Ca5Ge3H (I4/mcm, Z = 4) was studied experimentally, and its conventional cell volume equals 874.1 Å³.
Ca3N2 (cubic, Ia-3, 80 atoms per cell) was studied experimentally, and its conventional cell volume equals 1474 Å³.
As measured, Gd6FeBi2 (P-62m, 9 atoms per cell, 290 K, diffraction) is found to have a conventional cell volume of 257 Å³.
ThBC (P4122, 24 atoms per cell) was studied experimentally, and its conventional cell volume equals 357.3 Å³.
Pr3Os4Ge13 (Pr3Rh4Sn13 type, Pm-3n, Z = 2) was studied experimentally, and its conventional cell volume equals 752.8 Å³.
As measured, MgCoH16Cl4O8 (P-1, 30 atoms per cell, diffraction) is found to have a conventional cell volume of 325.3 Å³.
As measured, CsAu (Pm-3m, Z = 1, single crystal, single-crystal structure refinement) is found to have a conventional cell volume of 77.2 Å³.
As measured, Na3Ca3AlP4 (P63mc, Z = 2, 200 K, diffraction) is found to have a conventional cell volume of 511.2 Å³.
As measured, HgHClO4 (Pbcm, Z = 4, 170 K, diffraction) is found to have a conventional cell volume of 380.7 Å³.
As measured, Mn3NiN (Pm-3m, Z = 1, 295 K, neutron powder diffraction) is found to have a conventional cell volume of 58.44 Å³.
As measured, TaC (Fm-3m, Z = 4, X-ray diffraction) is found to have a conventional cell volume of 88.66 Å³.
As measured, KOs2O6 (Fd-3m, Z = 8, diffraction) is found to have a conventional cell volume of 1026 Å³.
ThCu2 (P6/mmm, 3 atoms per cell, diffraction) was studied experimentally, and its conventional cell volume equals 57.06 Å³.
As measured, TmAs (NaCl structure, Fm-3m, 8 atoms per cell) is found to have a conventional cell volume of 187 Å³.
Ba2Nb5O9 (P4/mmm, 16 atoms per cell, diffraction) was studied experimentally, and its conventional cell volume equals 212.6 Å³.
As measured, NbS2 (2H, P63/mmc, Z = 2) is found to have a conventional cell volume of 114.3 Å³.
TaCu3S4 (P-43m, Z = 1, powder, X-ray diffraction) was studied experimentally, and its conventional cell volume equals 168.1 Å³.
CsCrF4 (P-62m, Z = 3, 293 K, diffraction) was studied experimentally, and its conventional cell volume equals 311.1 Å³.
As measured, TbMn2 (MgCu2 type (C15), Fd-3m, 24 atoms per cell) is found to have a conventional cell volume of 447.3 Å³.
IrTe2 (shuangfengite, P-3m1, Z = 1) was studied experimentally, and its conventional cell volume equals 72.21 Å³.
Ga2Fe2Bi2O9 (Pbam, 30 atoms per cell, diffraction) was studied experimentally, and its conventional cell volume equals 401.7 Å³.
As measured, ZnO (rocksalt, Fm-3m, 8 atoms per cell, high-pressure phase, X-ray diffraction) is found to have a conventional cell volume of 78.13 Å³.
Mn2CoGe (F-43m, Z = 4, polycrystal, powder XRD) was studied experimentally, and its conventional cell volume equals 195.1 Å³.
As measured, La2Hf2O7 (pyrochlore, Fd-3m, Z = 8, powder, calcined at 1200 °C, synchrotron XRD) is found to have a conventional cell volume of 1243 Å³.